[HSE] MgMnO6SiZn [Cmce, #64]: computed E_g = 3.13 eV
[r2SCAN+rVV10] ErNdRb2Te4 [P2/m, #10] (remark: 4f levels left out): computed E_g = 1.53 eV
[HSE] ordered MgS0.75Te0.25 [P-4m2, #115]: computed E_g = 2.52 eV
[r²SCAN] Ba4Ga3Zn2 [C2/m, #12]: computed E_g = 0.00 eV
[r2SCANh] S3SbSc [Pnma, #62]: computed E_g = 1.97 eV
[HSE] CuBS2 [I-42d], +3% biaxial strain in the (110) plane: computed E_g = 2.94 eV; vs experiment: CuBS2 (I-42d): optical gap = 3.61 eV (at an unstated temperature, by diffuse reflectance, on a powder)
[DFT-LDA] CsNa2OSe3Ta [Cm, #8], at 1 GPa: computed E_g = 2.53 eV
[HSE] Ba5FO12P3 [P63/m, #176]: computed E_g = 7.00 eV
[HSE] ClCuP4Se3 [P21/c, #14]: computed E_g = 2.50 eV
[HSE] Ba2IP [R-3m, #166]: computed E_g = 1.98 eV
[HSE06@PBE] CdSe3Zn2 [Cmc21, #36]: computed E_g = 1.96 eV
[HSE] Cd0.486Zn0.514Te [F-43m], random alloy: computed E_g = 1.89 eV
[HSE] Gd5Ru2O12 [C2/m]: computed E_g = 2.11 eV
[r2SCAN+D4] ordered Ta2Se0.5S0.5 [P4mm, #99]: computed E_g = 0.00 eV
[HSE] Zn0.875Mg0.125GeP2 [I-42d], random alloy: computed E_g = 1.93 eV
[r²SCAN] AuBe4Cu [F-43m, #216]: computed E_g = 0.00 eV